First-principles data

Q: What does rev-vdW-DF2 give for strontium copper oxide (SrCu2O3) (#65)?
A: The calculated band gap is 0.22 eV.

Task: estimate the hybrid DFT (HSE06) result for LiCaZnO2F (P3m1).
Answer: calculated band gap 4.16 eV

Q: What does DFT (r2SCAN) give for lithium cobalt silicide (LiCoSi) (#129)?
A: The calculated band gap is 0.00 eV.

Task: estimate the r2SCAN+U result for nickel cobalt fluoride (NiCoF6) (#15).
Answer: calculated band gap 1.51 eV

Q: What does hybrid DFT (HSE06) give for Th(SO4)(SeO3) (#31)?
A: The calculated band gap is 6.43 eV.

Experimentally, LiGaTe2 (I-42d) has a band gap of 2.41 eV.
Task: estimate the HSE06@PBE result for chalcopyrite lithium gallium telluride.
Answer: calculated band gap 2.39 eV

Task: estimate the hybrid DFT (HSE06) result for gold(III) oxide (Au2O3) (#43).
Answer: calculated band gap 2.59 eV

Q: What does DFT (r2SCAN) give for hafnium nickel silicide (Hf4NiSi4) (#12)?
A: The calculated band gap is 0.00 eV.

As measured, HfO2 (phase not stated) has a band gap of 6.0 eV (gate dielectric).
Q: What does hybrid DFT (HSE06) give for hafnium oxide (HfO2) (#129)?
A: The calculated band gap is 4.49 eV.

Q: What does hybrid DFT (HSE06) give for cesium sulfate (Cs2SO4) (#164)?
A: The calculated band gap is 6.67 eV.

Task: estimate the hybrid DFT (HSE06) result for Si2H2S (#63).
Answer: calculated band gap 1.93 eV

Q: What does r2SCAN+D4 give for ScSF (Pmmn)?
A: The calculated band gap is 1.93 eV.

Q: What does hybrid DFT (HSE06) give for lutetium copper sulfide (LuCuS2) (#62)?
A: The calculated band gap is 2.71 eV.

Q: What does DFT (r2SCAN) give for barium iridium boride (Ba2Ir4B) (#44) (non-spin-polarized)?
A: The calculated band gap is 0.00 eV.

Q: What does GW (G0W0 from PBE) give for MgCdSTe (#156) (+3% (0001) biaxial strain)?
A: The calculated band gap is 1.59 eV.

Q: What does DFT (PBEsol) give for barium strontium indium oxide (Ba2SrInO) (#123)?
A: The calculated band gap is 0.00 eV.

Q: What does DFT (r2SCAN) give for In4PAs3 (#8)?
A: The calculated band gap is 0.30 eV.

Q: What does DFT (PBE) give for intermetallic ThRh2Zn2 (#139)?
A: The calculated band gap is 0.00 eV.

Q: What does G0W0 with spin-orbit coupling give for potassium indium oxide (KInO2) (#166)?
A: The calculated band gap is 4.32 eV.

Task: estimate the DFT (r2SCAN) result for PbSiO3 (R3m).
Answer: calculated band gap 4.30 eV

Task: estimate the DFT (r2SCAN) result for lithium silver boride (Li2AgB) (#156).
Answer: calculated band gap 0.00 eV

Task: estimate the HSEsol result for LaSbSe (#129).
Answer: calculated band gap 0.00 eV

Task: estimate the DD-r2SCANH with spin-orbit coupling result for Cs2HI3Cl2 (#12).
Answer: calculated band gap 3.55 eV

In experiments on AlAs (F-43m), the band gap is 2.16 eV (298 K).
Q: What does hybrid DFT (HSE06) give for zinc-blende AlAs (F-43m)?
A: The calculated band gap is 2.12 eV.

Q: What does DFT (PBE) give for indium aluminum phosphide (In2AlP3) (#119)?
A: The calculated band gap is 1.17 eV.

Task: estimate the DD-r2SCANH with spin-orbit coupling result for CsBiP2O7 (Cm).
Answer: calculated band gap 6.67 eV

Task: estimate the DFT (r2SCAN) result for Heusler Pd2MnGe (#225).
Answer: calculated band gap 0.00 eV

Measurements on unstrained V3Ge (A15, Pm-3n) find a band gap of 0 eV (a metal, no gap).
Q: What does LAK give for A15 V3Ge (Pm-3n) (on the lattice of V3Si)?
A: The calculated band gap is 0.00 eV.

Q: What does HSE06+D3 give for KCaH3 (Pm-3m)?
A: The calculated band gap is 4.48 eV.

Q: What does r2SCAN+rVV10 give for NaBeAs2 (P4/nmm)?
A: The calculated band gap is 0.00 eV.

Task: estimate the hybrid DFT (HSE06) result for rubidium palladium sulfide (Rb2PdS3) (#15).
Answer: calculated band gap 1.98 eV

Q: What does hybrid DFT (HSE06) give for BaTaO3F (Cmc21)?
A: The calculated band gap is 5.28 eV.